C4H13NO6P2Zn (P-1) | r2SCAN+rVV10 | isochoric specific heat at 298 K: 0.928 J/(g K)
V2Pd (P4/nmm) | PET-OMAD-S (machine-learned potential) | lowest optical phonon at the zone centre (negative if imaginary): 91.31 cm⁻¹
thallium sulfide Tl2S (Cmce) | r2SCAN+rVV10 | volume: 30 Å³ per atom [experimental value: Tl2S (R3): volume 28.91 Å³/atom (diffraction)]
hexagonal GeSe | HSE06+SOC | undoped conductivity over relaxation time (a, 300 K): 0.074 ×10¹⁸ per Ω m s | undoped conductivity over relaxation time (a, 600 K): 1.4 ×10¹⁸ per Ω m s | undoped conductivity over relaxation time (a, 900 K): 4.5 ×10¹⁸ per Ω m s | undoped conductivity over relaxation time (c, 300 K): 0.066 ×10¹⁸ per Ω m s | undoped conductivity over relaxation time (c, 600 K): 0.98 ×10¹⁸ per Ω m s | undoped conductivity over relaxation time (c, 900 K): 2.7 ×10¹⁸ per Ω m s
intermetallic Pd2CuAu (R-3m) | r²SCAN | states at the Fermi level per eV per atom of its element (Pd 4d): 0.73 | states at the Fermi level per eV per atom of its element (Cu 3d): 0.16 | states at the Fermi level per eV per atom of its element (Au 5d): 0.067
Sn(PF6)F (P1), conduction electrons | r2SCAN+SOC | Seebeck coefficient at 300 K (doping 1e+18 per cm³): -568 μV/K | Seebeck coefficient at 300 K (doping 1e+19 per cm³): -371 μV/K | Seebeck coefficient at 300 K (doping 1e+20 per cm³): -184 μV/K | Seebeck coefficient at 300 K (doping 1e+21 per cm³): -57 μV/K
Ga6N3P2As (C222), point defect Se_{P}, 1 in 4 | r²SCAN | calculated widest gap near the Fermi level: 0.780 eV | calculated gap between filled and empty levels: 0.000 eV
6H-perovskite Ba3GdRu2O9 | r²SCAN | bulk over shear modulus: 2.50 | longitudinal sound speed: 5.32 km/s | transverse sound speed: 2.72 km/s | mean sound speed: 3.04 km/s | Debye temperature: 369 K | minimum lattice thermal conductivity: 0.99 W/(m K)
lutetium manganese selenide LuMn6Se8 (Fm-3m) | GGA-PBEsol (remark: not the ground state) | energy of formation: -0.2 eV per atom
LaHfF7 (P21) | r²SCAN (remark: signs depend on the cell's orientation) | electrons' part of the Pockels coefficient (r22): 0.14 pm/V | electrons' part of the Pockels coefficient (r32): -0.02 pm/V | electrons' part of the Pockels coefficient (r52): -0.04 pm/V | electrons' part of the Pockels coefficient (r43): -0.02 pm/V | electrons' part of the Pockels coefficient (r61): -0.05 pm/V | electrons' part of the Pockels coefficient (r12): -0.05 pm/V
YAcFe2O6 (Cm) | r2SCAN+U | calculated least direct gap: 2.65 eV | calculated band gap with spin-orbit coupling: 2.63 eV
EuHBr (P4/nmm) | r²SCAN | isochoric specific heat at 298 K: 0.240 J/(g K)
nickel copper antimonide NiCuSb2 (P-3m1), (10-10) surface plane, top layer Sb, then NiCu | r²SCAN | surface energy: 0.7 J/m²
C10H4Br2N4S4 (P2_1/c), at 2 GPa | SG4 | calculated smallest direct gap: 1.244 eV
YInSn (Cmcm) | r²SCAN | elastic constant (C44): 21.7 GPa | elastic constant (C55): 65.6 GPa | elastic constant (C66): 37.5 GPa
Zn3TeS2 (Cc) | HSE06 | calculated band gap: 2.6 eV
NaZnPO4 (P2_1/c), point defect H_{i}, in the growth that favours it most | r2SCAN with HSE06 band edges | formation energy with Fermi level in mid gap: 1.24 eV
intermetallic ZrNb3 (Fm-3m), (110) surface plane | r²SCAN | work function: 4.3 eV
intermetallic MgWRh2 (P4/mmm), +4.5% biaxial strain in the (100) plane, other dimensions held | r2SCAN+SOC | density of states within about 0.2 eV of the Fermi level: 0.670 states/eV per atom | mean Fermi velocity: 4.653 10⁵ m/s | energy relative to the unstrained cell: 64.82 meV/atom | mean in-plane stress, positive in tension: 13.69 GPa
C20H12FeN8Pd (P-1), conduction electrons | r2SCAN+SOC (remark: The undoped crystal's own electrons and holes change the coefficient by 10 μV/K or more up to 10¹⁸ per cm³ at 900 K, and the second set's often at heavier doping and lower temperature too. Those values hang on the gap, and on giving electrons and holes the same relaxation time. r2SCAN usually makes a gap too narrow; The electrons are so heavy that they may hop rather than move in bands, which the calculation assumes) | Seebeck coefficient at 900 K (doping 1e+18 per cm³): -715 μV/K | Seebeck coefficient at 900 K (doping 1e+19 per cm³): -551 μV/K | Seebeck coefficient at 900 K (doping 1e+20 per cm³): -351 μV/K | Seebeck coefficient at 900 K (doping 1e+21 per cm³): -142 μV/K
amorphous Zr17Ti13.2La3.7O66 | r2SCAN+rVV10 (remark: a learned potential made the glass) | harmonic heat capacity (500 K): 0.593 J/(g K) | harmonic heat capacity (600 K): 0.613 J/(g K)
intermetallic Ta2Cu (I4/mcm) | r²SCAN | states at the Fermi level per eV per atom of its element (Ta 5d): 0.70 | states at the Fermi level per eV per atom of its element (Cu 3d): 0.15
potassium cadmium vanadium oxide KCd4V3O12 (Cc) | r²SCAN | volume: 14 Å³ per atom
hexagonal Na3Sb (P63/mmc) | GGA-PBE | volume: 30 Å³ per atom [experimental value: volume 29.48 Å³/atom (diffraction)]